Simulation summary

We ran PBE+D3(BJ) on a neutral N vacancy (next to 4 Al and 2 Ga) in ordered Al<sub>0.75</sub>Ga<sub>0.25</sub>N [Pm-3m] (32-atom cell, from the pure elements) (remark: doubtful: it includes the strain energy of another functional's geometry) and found that its defect formation enthalpy ΔH<sub>f</sub> is 5.1 eV. When Y<sub>4</sub>SiAs<sub>2</sub>Br [I4/mmm] is calculated with DFT-r2SCAN, the ΔE<sub>f</sub> is -1.5 eV per atom. We ran DFT-HSE06 on PbSnB<sub>2</sub>O<sub>6</sub> [R-3] and found that its calculated band-gap energy is 4.9 eV. We ran r2SCAN+rVV10 on Rb2CrI2Cl2 [Cmce] and found that its ΔE<sub>f</sub> is -1.6 eV per atom. We ran DFT-PBE on rock-salt BaS [Fm-3m] and found that its static k value is 15. Experiment gives it a static permittivity of 11.3. When hexagonal Li3P [P63/mmc] is calculated with DFT-PBE, the mass density is 1.47 g cm⁻³, the formation energy with respect to competing phases is -109 meV/atom and the cohesion energy is 2.80 eV per atom. When Li3P (P63/mmc) is measured, the density is 1.43 g/cm³ (hexagonal). When Ruddlesden-Popper MoSr<sub>2</sub>O<sub>4</sub> is calculated with PBEsol+DMFT at 600 K, the magnetic-ion character at the poorer band edge in DMFT, set to 0 if gapless or if a wide band determines the gap is 0.0 %. When W3MoTe8 [Pmm2] (-1.5% biaxial strain in the (010) plane) is calculated with HSE06@PBE, the calculated band-gap energy is 1.1 eV. We ran DFT-PBEsol on CuAgIrRu [P3m1] (remark: without LO-TO splitting) and found that its highest Γ-point phonon frequency is 260 cm⁻¹. We ran DFT-HSE06 on ScSmO<sub>3</sub> [Pnma] (remark: 4f levels left out) and found that its calculated band-gap energy is 6.2 eV. Experiment gives ScSmO3 (Pnma) a band gap of 5.55 eV (film, ellipsometry). We ran SCAN on In<sub>3</sub>PSb<sub>2</sub> [Cmmm] (remark: doubtful: it includes the strain energy of another functional's geometry) and found that its ΔE relative to the I4/mmm configuration is 12.85 meV/atom. We ran an optimally tuned hybrid (PBE-based, with a spin-orbit correction) on ZrNa<sub>2</sub>F<sub>6</sub> [P-31m] and found that its calculated difference between the minimum direct gap and the fundamental gap with the optimally tuned hybrid functional is 0.03 eV. When ordered WGe<sub>0.5</sub>Si<sub>1.5</sub> [Amm2] is calculated with AM05 (remark: doubtful), the density of states within about 0.2 eV of the Fermi energy is 0.115 states/eV per atom. We ran DFT-HSE06 on SnHfBa<sub>2</sub>O<sub>6</sub> [P-3m1] and found that its calculated direct gap E<sub>g</sub>^dir is 5.62 eV, its calculated band gap in the presence of spin-orbit coupling is 5.63 eV, its mass density is 7.47 g cm⁻³ and its formation energy with respect to competing phases is 53 meV/atom. When ordered WSe<sub>1.5</sub>S<sub>0.5</sub> [P-6m2] is calculated with r2SCAN+D4, the calculated band-gap energy is 0.9 eV. When Ce2ScB6C3 [P6/mmm] is calculated with DFT-r2SCAN, the net magnetic moment μ is 0.0 μB/atom. We ran DFT-PBEsol on zinc-blende BP (+1% uniaxial strain along [111]) and found that its softest optical mode frequency at q = 0 (negative if unstable) is 797.9 cm⁻¹, its mean phonon thermal conductivity κ<sub>ph</sub> at a temperature of 300 K is 476.7 W/mK, its phonon thermal conductivity perpendicular to the c-axis at 300 K is 483.1 W/mK, its c-axis phonon thermal conductivity κ<sub>ph</sub> at T = 300 K is 464.0 W/mK and its direction-averaged lattice contribution to the thermal conductivity at 300 K with every element isotopically pure is 532.0 W/mK. Measurements on unstrained BP (F-43m) find a thermal conductivity of 540 W/(m K) and a thermal conductivity of 490 W/(m K) (295 K, time-domain thermoreflectance). Measurements on unstrained BP (zincblende, F-43m) find a thermal conductivity of 4.6 W/(cm K), or 460 W/(m K). When Na<sub>4</sub>TeO<sub>5</sub> [P-1] (+2.4% biaxial strain in the (001) plane) is calculated with MACE-MPA-0 (machine-learned potential), the E(ε) − E(0) is 4.502 meV/atom and the ⟨σ<sub>∥</sub>⟩ (tension positive) is 2.127 GPa. We ran RPBE on hcp Cd and found that its density of states within about 0.2 eV of the Fermi energy is 0.211 states/eV per atom and its average v<sub>F</sub> is 14.51 10⁵ m/s. When PmHO [R-3m] is calculated with DFT-r2SCAN, the ΔE<sub>f</sub> is -2.4 eV per atom. When TlAg2GaTe4 [I-4] is calculated with PBE with spin-orbit coupling, the electronic band gap E<sub>g</sub> calculated with the PBE functional and spin–orbit coupling (SOC) is 0.00 eV. We ran DFT-PBEsol on Ba<sub>2</sub>N [R-3m] (+2.25% shear strain between [11-20] and [0001]) and found that its mean nearest-neighbour distance is 2.704 angstrom, its minimum first-shell distance around N is 2.704 angstrom and its longest N bond length in the first coordination shell is 2.705 angstrom. When Al<sub>4</sub>MoBaGe<sub>2</sub> [P4/mmm] is calculated with DFT-r2SCAN, the modulus of rigidity is 40 GPa and the tensile modulus is 100 GPa. We ran DFT (LDA) on AlIn<sub>2</sub>ScN<sub>4</sub> [Cmmm] and found that its θ<sub>D</sub> from elastic constants is 636.8 K.